First-principles data

Pt5MgSb (P4/mmm) / r2SCAN (remark: metallic, and in good metals electrons carry most of the heat) / ratio of bulk modulus to shear modulus 2.56 / speed of longitudinal sound waves 4.28 km/s / transverse wave speed c_T 2.17 km/s / Debye-averaged speed of sound 2.43 km/s / Debye temperature (Θ_D) 282 K / minimum lattice thermal conductivity 0.73 W/m·K
In7IrVO8 (F-43m) / r2SCAN / ratio of bulk modulus to shear modulus 2.67 / speed of longitudinal sound waves 5.16 km/s / transverse wave speed c_T 2.58 km/s / Debye-averaged speed of sound 2.89 km/s / Debye temperature (Θ_D) 345 K / minimum lattice thermal conductivity 0.92 W/m·K
Mg4RhZn3 (P4/mmm) / r2SCAN (remark: metallic, and in good metals electrons carry most of the heat) / ratio of bulk modulus to shear modulus 2.19 / speed of longitudinal sound waves 4.83 km/s / transverse wave speed c_T 2.57 km/s / Debye-averaged speed of sound 2.88 km/s / Debye temperature (Θ_D) 337 K / minimum lattice thermal conductivity 0.86 W/m·K
Pt4Mg5Y9 (P4/mmm) / r2SCAN (remark: metallic, and in good metals electrons carry most of the heat) / ratio of bulk modulus to shear modulus 2.22 / speed of longitudinal sound waves 3.91 km/s / transverse wave speed c_T 2.08 km/s / Debye-averaged speed of sound 2.32 km/s / Debye temperature (Θ_D) 235 K / minimum lattice thermal conductivity 0.52 W/m·K
Sn6Nb6Y (P6/mmm) / r2SCAN (remark: metallic, and in good metals electrons carry most of the heat) / ratio of bulk modulus to shear modulus 1.54 / speed of longitudinal sound waves 5.37 km/s / transverse wave speed c_T 3.16 km/s / Debye-averaged speed of sound 3.50 km/s / Debye temperature (Θ_D) 376 K / minimum lattice thermal conductivity 0.84 W/m·K
VNbTi (P4/nmm) / r2SCAN (remark: metallic, and in good metals electrons carry most of the heat) / ratio of bulk modulus to shear modulus 3.62 / speed of longitudinal sound waves 5.23 km/s / transverse wave speed c_T 2.35 km/s / Debye-averaged speed of sound 2.65 km/s / Debye temperature (Θ_D) 309 K / minimum lattice thermal conductivity 0.85 W/m·K
Al2Ag5Ca (Immm) / r2SCAN (remark: metallic, and in good metals electrons carry most of the heat) / ratio of bulk modulus to shear modulus 3.28 / speed of longitudinal sound waves 3.89 km/s / transverse wave speed c_T 1.81 km/s / Debye-averaged speed of sound 2.04 km/s / Debye temperature (Θ_D) 225 K / minimum lattice thermal conductivity 0.58 W/m·K
Sr2Hf7O16 (R-3) / r2SCAN / ratio of bulk modulus to shear modulus 2.01 / speed of longitudinal sound waves 6.07 km/s / transverse wave speed c_T 3.32 km/s / Debye-averaged speed of sound 3.70 km/s / Debye temperature (Θ_D) 474 K / minimum lattice thermal conductivity 1.3 W/m·K
C12H33F12N6NaO12Si2 (P-1) / r2SCAN+rVV10 / ratio of bulk modulus to shear modulus 2.60 / speed of longitudinal sound waves 4.77 km/s / transverse wave speed c_T 2.40 km/s / Debye-averaged speed of sound 2.69 km/s / Debye temperature (Θ_D) 397 K / minimum lattice thermal conductivity 1.3 W/m·K
Zn3PtLa4 (P4/mmm) / r2SCAN (remark: metallic, and in good metals electrons carry most of the heat) / ratio of bulk modulus to shear modulus 2.72 / speed of longitudinal sound waves 3.35 km/s / transverse wave speed c_T 1.67 km/s / Debye-averaged speed of sound 1.87 km/s / Debye temperature (Θ_D) 188 K / minimum lattice thermal conductivity 0.42 W/m·K
Mg3Ni2Si4 (C2/m) / r2SCAN (remark: metallic, and in good metals electrons carry most of the heat) / ratio of bulk modulus to shear modulus 2.78 / speed of longitudinal sound waves 6.32 km/s / transverse wave speed c_T 3.12 km/s / Debye-averaged speed of sound 3.50 km/s / Debye temperature (Θ_D) 419 K / minimum lattice thermal conductivity 1.1 W/m·K
Sn2IrY2 (C2/m) / r2SCAN (remark: metallic, and in good metals electrons carry most of the heat) / ratio of bulk modulus to shear modulus 2.02 / speed of longitudinal sound waves 4.24 km/s / transverse wave speed c_T 2.31 km/s / Debye-averaged speed of sound 2.58 km/s / Debye temperature (Θ_D) 266 K / minimum lattice thermal conductivity 0.59 W/m·K
CdCN3H6I3 (Cc) / r2SCAN+rVV10 / ratio of bulk modulus to shear modulus 2.68 / speed of longitudinal sound waves 2.22 km/s / transverse wave speed c_T 1.11 km/s / Debye-averaged speed of sound 1.24 km/s / Debye temperature (Θ_D) 140 K / minimum lattice thermal conductivity 0.35 W/m·K
Remeika phase Sn13Ru4La3 / r2SCAN (remark: metallic, and in good metals electrons carry most of the heat) / ratio of bulk modulus to shear modulus 2.26 / speed of longitudinal sound waves 4.20 km/s / transverse wave speed c_T 2.22 km/s / Debye-averaged speed of sound 2.48 km/s / Debye temperature (Θ_D) 257 K / minimum lattice thermal conductivity 0.58 W/m·K; vs experiment: Debye temperature = 150 K (polycrystal, calorimetric, T³ term of low-temperature specific heat)
Y2PdPtIn4 (Amm2) / r2SCAN (remark: metallic, and in good metals electrons carry most of the heat) / ratio of bulk modulus to shear modulus 2.26 / speed of longitudinal sound waves 4.14 km/s / transverse wave speed c_T 2.19 km/s / Debye-averaged speed of sound 2.44 km/s / Debye temperature (Θ_D) 260 K / minimum lattice thermal conductivity 0.60 W/m·K
CdC7H2O6·3H2O (P1) / r2SCAN / ratio of bulk modulus to shear modulus 2.15 / speed of longitudinal sound waves 4.45 km/s / transverse wave speed c_T 2.38 km/s / Debye-averaged speed of sound 2.66 km/s / Debye temperature (Θ_D) 373 K / minimum lattice thermal conductivity 1.1 W/m·K